DFT results

We ran r2SCAN+U on Cl₂OU in Pbam, No. 55 and found that its electron mass (along c) is 15 m_e.
We ran MACE-MPA-0 (machine-learned potential) on Fe₇Pb in I4/mmm, No. 139 and found that its volume is 13.3 Å³ per atom.
When MoN₃Y in C2/c, No. 15 is calculated with r2SCAN+rVV10, without spin-orbit coupling, over all directions, the electron effective mass is 1.89 electron masses.
We ran r2SCAN+rVV10 on C₁₅H₁₃Cl₂N₃O₅Pt in P1̄, No. 2 and found that its electrons per atom (filled shells, N 2p) is 3.3, its band centre from the valence band top (filled shells, N 2p) is -6.55 eV, its electrons per atom (filled shells, H 1s) is 0.6, its band centre from the valence band top (filled shells, H 1s) is -6.90 eV, its electrons per atom (filled shells, Pt 5d) is 8.4 and its band centre from the valence band top (filled shells, Pt 5d) is -2.96 eV.
When interstitial Si in CaSiN2 in Pbca (in the growth that favours it most) is calculated with r2SCAN with HSE06 band edges, the formation energy with Fermi level at valence band top (charge +4) is -2.99 eV, the formation energy with Fermi level at valence band top (charge +1) is 3.64 eV, the formation energy with Fermi level at valence band top (charge 0) is 5.54 eV and the formation energy with Fermi level at valence band top (charge -1) is 8.16 eV.
We ran LDA on B11 AuTi in P4/nmm, No. 129 and found that its volume is 16.0 Å³ per atom. In experiments on AuTi (Pm-3m), the volume is 17.23 Å³/atom (diffraction).
We ran vdW-DF2 on N₂O₆Sr in Pa3̄, No. 205 and found that its volume is 13.7 Å³ per atom. Experiment gives it a volume of 13.23 Å³/atom (diffraction).
When NiTiZr in P4/nmm, No. 129 is calculated with r2SCAN, the mean Bader basin volume (Zr) is 17.4 Å³, the mean Bader basin volume (Ti) is 11.2 Å³ and the mean Bader basin volume (Ni) is 23.2 Å³.
When BaSrHfS4 in P21/m is calculated with HSE06, the theoretical smallest direct gap is 3.431 eV.
We ran r2SCAN+U on FeV4O12 in P1 and found that its bulk modulus is 46 GPa.
We ran r2SCAN on AgGa₁₂Zn₃ in C2/m, No. 12 and found that its interband ε2 (0.5 eV) is 225, its interband ε2 (0.75 eV) is 114, its interband ε2 (1 eV) is 68, its interband ε2 (1.25 eV) is 45, its interband ε2 (1.5 eV) is 33 and its interband ε2 (2 eV) is 21.
When Ag₂LiRbTe₂ in C2/m, No. 12 is calculated with r2SCAN+rVV10, the formation energy is -0.70 eV per atom.
When F₆NaP(320) surface in Fm3̄m, No. 225 is calculated with r2SCAN, the surface energy is 0.21 J/m².
When F₁₁LiOV₄ in P1, No. 1 is calculated with HSE06, the sizes of the largest moments within atomic spheres (V) is 1.54 μB.
When Ir₂VZn in P4/mmm, No. 123 is calculated with r2SCAN, the bulk modulus is 237 GPa.
We ran r2SCAN+rVV10 on ClHgLiS in R3m, No. 160 and found that its nearest neighbours (Li–Cl) is 2.45 Å, its nearest neighbours (Hg–S) is 2.46 Å and its nearest neighbours (Li–S) is 2.46 Å.
We ran r2SCAN on CrGaMnMo in F4̄3m, No. 216 and found that its permittivity at 633 nm (ε1) is 11 and its permittivity at 633 nm (ε2) is 25.
We ran r2SCAN+rVV10 on CaCsInS₃ in Cmcm, No. 63 and found that its energy above hull is 67 meV/atom, its cohesive energy is 4.05 eV/atom and its density is 3.60 g/cm³.
When Cl₁₆Mn₃Sn₅ in P1, No. 1 is calculated with r2SCAN+U+rVV10, the energy above hull is 65 meV/atom, the density is 3.21 g/cm³ and the formation energy with spin-orbit coupling is -1.257 eV/atom.
We ran r2SCAN on Al4SiO8 in C2/m and found that its theoretical band gap is 5.53 eV. Measurements on Al4SiO8 (mullite, Pbam) find a band gap of 7.7 eV (single crystal, 2:1-mullite).
We ran r2SCAN on Cd₃MgSSeTe₂ in Pm, No. 6 and found that its hole mass (harmonic mean over directions) is 0.334 m_e, its highest zone-centre vibration of the computed cell is 331.9 cm⁻¹ and its energy of mixing from MgCd3SeTe3 and MgCd3SeS3 in the Amm2 structure is 29.32 meV/atom.
When Ca₂O₇SY₄ in R3m, No. 160 is calculated with r2SCAN-L, the volume is 16.7 Å³ per atom.
When O₆Pb₂TiZr in Cm, No. 8 is calculated with r2SCAN, the theoretical non-polar reference's band gap is 1.93 eV.
When Ga₆RhSr in P4/mmm, No. 123 is calculated with r2SCAN, the width of hyperbolic range is 0.00 eV and the mean interband ε2 from 800 to 2500 nm is 41.